Computed values

crystal; space group; system; functional; remark; result; measured
Ag2Al2Te3Se; C2; (110) surface; HSE06, as a correction to r2SCAN+rVV10; -; "HSE06 depth of the valence band maximum below the vacuum level 5.78 eV; E_vac − E_CBM (HSE06, most stable face) 3.71 eV"; -
Hg3SiO2F6; P-3m1; (10-11) surface, atoms: as cut; HSE06, as a correction to r2SCAN+rVV10; -; "HSE06 depth of the valence band maximum below the vacuum level 7.83 eV; surface EA (HSE06) 4.11 eV"; -
GaOF; Pnma; (010) surface, against: GaAs; HSE06, as a correction to r2SCAN+rVV10; -; "HSE06 depth of the valence band maximum below the vacuum level 9.24 eV; surface EA (HSE06) 4.52 eV"; -
ordered Mg0.2Zn0.8O; P3m1; (10-10) surface; HSE06, as a correction to r2SCAN+rVV10; from the mean of two faces 0.6 eV apart; "HSE06 depth of the valence band maximum below the vacuum level 6.70 eV; E_vac − E_CBM (HSE06, most stable face) 3.94 eV"; Mg0.2Zn0.8O (P63mc): surface electron affinity 3.7 eV (film, UPS and UV-vis Tauc gap)